SOGGA11 predicts that delafossite CuGaO2 has an atomic volume of 11.2 Å³ per atom. Experimentally, it has a volume of 11.32 Å³/atom (diffraction). DFT-r2SCAN gives Cs2RuO2F4 [No. 12] an electric field gradient Vzz at F of 16.0 ×10²¹ V/m² and a F-site field-gradient asymmetry parameter of 0.12. r²SCAN+U gives Rb3CeNb2O8 [No. 164] a ΔEf of -2.89 eV/atom. DFT-r2SCAN predicts that Ba3In(BO3)3 [No. 148] has a Froehlich coupling parameter of the electron polaron of 2.97, an electron-polaron binding energy Eb of 156 meV, an electron-polaron mass m_pol of 1.2 m0 and a mean polar LO phonon energy of 50 meV. r²SCAN+U predicts that K4NaNi3F12 [No. 229] has an electric field gradient Vzz at K of -0.17 ×10²¹ V/m², a K-site field-gradient asymmetry parameter of 0.51, an absolute value of the nuclear quadrupole coupling constant of potassium of 0.251 MHz, a highest ν_NQR(K) of 0.131 MHz, an electric field gradient Vzz at Na of 0.29 ×10²¹ V/m² and a Na-site field-gradient asymmetry parameter of 0.00. DFT-r2SCAN predicts that Y3NiSn2 [No. 62] has a ⟨V_Bader⟩(Y) of 18.3 Å^3, a ⟨V_Bader⟩(Ni) of 21.5 Å^3 and a ⟨V_Bader⟩(Sn) of 38.3 Å^3. DFT-r2SCAN gives the (201) surface of B20 PtAl [P213] a specific surface energy of 1.85 J m⁻². r²SCAN+rVV10 predicts that Ba6IrPd [No. 12] has a cohesive energy of 3.43 eV/atom, a mass density of 4.83 g cm⁻³ and a formation enthalpy with spin-orbit coupling of -0.240 eV/atom.